Formula; Space group; System; Theory; Remark; Result; measured
Nb1 Re3 Ta4; #47; -; DFT (r2SCAN); -; compression modulus 269 GPa; -
Ag3 Br1 Cl2 Te6; #1; -; SG4; doubtful: the average over energy may be far from the value at the Fermi level itself, and can even change the other way; density of states within about 0.4 eV of the Fermi energy 0.249 states/eV per atom; -
baddeleyite (zirconia); -; (Si_Zr + Hᵢ) complex; DFT (r2SCAN); a level of Si_Zr–H_i may be missing; "metastable (+/0) CTL above the VBM 3.82 eV; metastable acceptor ionization energy (0/-) 1.65 eV"; -
As4 Pd3 Pt1 Sr2; #115; -; DFT (r2SCAN); -; "partial DOS of Sr 4d states at EF per eV and Sr atom 0.35; partial DOS of Pd 4d states at EF per eV and Pd atom 0.35; partial DOS of Pt 5d states at EF per eV and Pt atom 0.54; partial DOS of As 4s states at EF per eV and As atom 0.049; partial DOS of As 4p states at EF per eV and As atom 0.52"; -
orthorhombic MoO₃(100) with a cubic YPd₃(110) overlayer; -; -; r2SCAN+rVV10; this method failed a lab check: work of separation; work of interfacial separation 2.35 J m⁻²; -
Al1 Br3 N1 S1; #14; -; r2SCAN+rVV10; -; compression modulus 14 GPa; -
CdSbS2Cl; Pnma; -; DFT (r2SCAN); -; "average Bader volume per Cd atom 16.6 Å^3; average Bader volume per Sb atom 22.3 Å^3; average Bader volume per S atom 26.0 Å^3; average Bader volume per Cl atom 28.6 Å^3"; -
FeZrF6; Immm; -; r2SCAN+U; -; ρ 3.20 g/cc; -
Nb1 Ni2 Zn1; #194; -; DFT (r2SCAN); -; ΔEf -0.23 eV per atom; -
rubidium iodate (RbIO₃); #160; -; AFQMC; -; E_coh per atom 3.099 eV per atom; -
Ba7 In2 Pd2; #65; -; DFT (r2SCAN); -; "partial DOS of Ba 5d states at EF per eV and Ba atom 0.92; partial DOS of Pd 4d states at EF per eV and Pd atom 0.071; partial DOS of In 5s states at EF per eV and In atom 0.041; partial DOS of In 5p states at EF per eV and In atom 0.78"; -
Pb4SeS2Te; Pmmm; -; optB88-vdW; -; softest optical mode frequency at q = 0 (negative if unstable) -63.71 1/cm; -
Bi12 Ca1 Rh4; #204; -; r2SCAN+rVV10; -; "interband ε2 at 0.5 eV 46; interband ε2 at 0.75 eV 33; interband ε2 at 1 eV 43; interband ε2 at 1.25 eV 41; interband ε2 at 1.5 eV 40; interband ε2 at 2 eV 30"; -
Ca3 Si4; #176; -; DFT (r2SCAN); -; ΔEf -0.53 eV per atom; formation enthalpy = -284.2 kJ/mol (powder, 298 K, Knudsen effusion mass spectrometry and microbalance)
Ta3 W5; #229; -; PET-OMat-S (machine-learned potential); -; ΔEf -0.09 eV per atom; -
V6WCr; Cmmm; -; DFT (r2SCAN); -; "mean net atomic charge of V from Bader analysis 0.30 e; mean net atomic charge of W from Bader analysis -1.38 e; mean net atomic charge of Cr from Bader analysis -0.44 e"; -